monoclinic Zr4NiSi4 [C2/m] by r²SCAN → C11 343 GPa, C12 84.9 GPa, C13 60.3 GPa, C22 259 GPa, C23 110 GPa, C33 300 GPa
TaCo4Ir [F-43m] by r²SCAN → Ta atomic magnetic moment μ(Ta) -0.28 μ_B, Co atomic magnetic moment μ(Co) 1.94 μ_B, Ir atomic magnetic moment μ(Ir) 0.53 μ_B
cubic Sm3Ni6Ga2 [Im-3m] by r²SCAN (remark: metallic, and in good metals electrons carry most of the heat) → Pugh's ductility index (B/G) 2.08, longitudinal acoustic velocity 4.38 km s⁻¹, shear-wave speed c_s 2.37 km s⁻¹, Debye sound velocity v_D 2.65 km s⁻¹, Debye temperature θ_D 312 K, κ_min 0.79 W/(m·K)
tetragonal LiZn2GaS4 [I-42m], -2.4% biaxial strain in the (100) plane by HSE06 → cell length c 10.36 angstrom, calculated density 3.581 g/cm3, ⟨d_NN⟩ 2.301 angstrom, minimum distance from S to its nearest neighbors 2.271 angstrom, longest S bond length in the first coordination shell 2.380 angstrom, strain perpendicular to the (100) plane 2.604 %
double perovskite Dy2NiMnO6 by r2SCAN+U → lattice vibrational free energy at 50 K 65 meV per atom, lattice vibrational free energy at 100 K 64 meV per atom, lattice vibrational free energy at 200 K 55 meV per atom, lattice vibrational free energy at 298 K 39 meV per atom, lattice vibrational free energy at 600 K -46 meV per atom, lattice vibrational free energy at 1000 K -215 meV per atom
orthorhombic KLa2Cl7 [Cmmm] by r2SCAN+rVV10 → computed smallest valence-to-conduction band separation at the same k-point 4.43 eV
H-type La2Si2O7 [P-1], +1.5% uniaxial strain along [010], other dimensions held by PBEsol → computed energy gap 4.8 eV
rhombohedral La6ZrO12 [R-3] by r²SCAN → d ln μ/d ln V of the magnetic moment μ 0.22, bulk modulus (K) 132 GPa
rhombohedral KTl2CrBr6 [R-3] by HSE06 → largest unsigned sphere-projected magnetic moment among chromium sites 2.91 μ_B
hexagonal MnCuGa [P63/mmc] by r²SCAN → mean atomic volume 14 Å3/atom
rhombohedral Ni2CuSn4 [R-3m] by r2SCAN+rVV10 → electronic density of states near the Fermi level (within about 0.2 eV) 0.310 states/eV per atom
Ca5Pb9MnSi9O33 [P-6] by HSE06 → computed smallest valence-to-conduction band separation at the same k-point 3.54 eV, computed E_g (with SOC) 3.40 eV
orthorhombic CaLaPt2 [Amm2] by r²SCAN → reflectance at 450 nm 50 %, reflectance at 550 nm 47 %, reflectance at 633 nm 46 %, reflectance at 650 nm 47 %
trigonal Mg2Ni2Ta2O9 [P-3c1] by r2SCAN+U, quasi-harmonic to first order → orientation-averaged CLTE at 300 K calculated with r²SCAN+U 8.1 10⁻⁶/K, average linear CTE (300–1000 K, r2SCAN+U) 9.58 10⁻⁶/K, thermodynamic Grüneisen parameter at 300 K from r2SCAN with a Hubbard U correction 1.44, product of volumetric thermal expansion coefficient and isothermal bulk modulus at 300 K (r2SCAN+U) 4.20 MPa/K
monoclinic Rb2Mg3H8 [C2/m] by r²SCAN → mean atomic volume 16 Å3/atom
orthorhombic HfV5 [Cmmm] by HSE12s → computed energy gap 0.0 eV
diamond-cubic Si, Ti interstitial migration, net charge 0, unpaired electrons: 2 by HSE06 → 3D migration barrier 1.80 eV
monoclinic Ca4Nb2O9 [P21/c], N at the O position (N_{O}), site 4e at 0.48 0.21 0.22, in the growth that favours it most by r2SCAN with HSE06 band edges (remark: further charges may be stable) → formation energy (charge +3, Fermi level at VBM) -3.46 eV, formation energy (charge +2, Fermi level at VBM) -2.04 eV, formation energy (charge +1, Fermi level at VBM) 0.10 eV, formation energy (charge 0, Fermi level at VBM) 2.36 eV, formation energy (charge -1, Fermi level at VBM) 4.43 eV
orthorhombic PbZrO3(100) on top of tetragonal Cu2S(101) by r2SCAN+rVV10 → ideal work of separation 0.91 J m⁻², d_min (film–substrate) 1.95 angstrom, interfacial dipole energy -1.40 eV
trigonal LaAl2B2 [P-3m1] by r²SCAN → mean atomic volume 17 Å3/atom
BaCu(SeO4)2 [P-1] by r2SCAN+U → μ_0M 0.070 T
monoclinic Pb3SeTe2(010) surface [C2/c], 20.2 Å film by LDA → surface IP 4.9 eV
inverse Heusler Mn2RuSn, on the lattice of Mn2FeSn by PBEsol (remark: doubtful) → computed energy gap 0.0 eV
amorphous Zn0.28Ga0.27In0.23Sn0.22O1.47 by r2SCAN+rVV10 (remark: a learned potential made the glass) → electronic dielectric constant ε_el 4.12, ε_s 14.2
monoclinic Lu2WO6 [P2/c] by HSE06 → ε_inf 4.34, refractive index n 2.08, optical birefringence 0.089, normal-incidence reflectivity from ε_∞ 0.124, optical polarizability 13.5 Å³ per formula unit
CoRh4CuGa2 [P4/mmm] by r2SCAN with spin–orbit coupling → orbital magnetic moment of cobalt with spins along c 0.086 μ_B, orbital magnetic moment of copper with spins along c -0.004 μ_B, cobalt orbital moment m_orb for S ∥ a 0.085 μ_B, copper orbital moment m_orb for S ∥ a 0.001 μ_B
orthorhombic NaCd2AlTe4 [Pmn21] by r2SCAN+rVV10 → formation energy per atom -0.6 eV atom⁻¹
ZnCoS2 [I-42d] by r²SCAN → calculated density 4.15 g/cm3, energy above the convex hull of competing phases 15 meV per atom, cohesive energy 3.76 eV atom⁻¹
cubic OsSe2 [Pa-3] by r²SCAN → formation energy per atom -0.3 eV atom⁻¹; vs experiment: formation enthalpy -136 kJ/mol (powder, 298 K, torsion effusion decomposition pressures)
rhombohedral Cd4SeS3 [R3m], Li at the Cd position (Li_{Cd}), site 3a at 0 0 0.75 by DD-RSH-CAM (remark: further charges may be stable) → transition level (+1/-1) above E_v 0.50 eV, transition level (+1/-1) below E_c 1.72 eV
tetragonal Ti2AlSi2 [P4/mbm] by r²SCAN → reflectance at 450 nm 51 %, reflectance at 550 nm 55 %, reflectance at 633 nm 52 %, reflectance at 650 nm 52 %
tetragonal In4AlP5 [I-4] by r²SCAN → incompressibility 73 GPa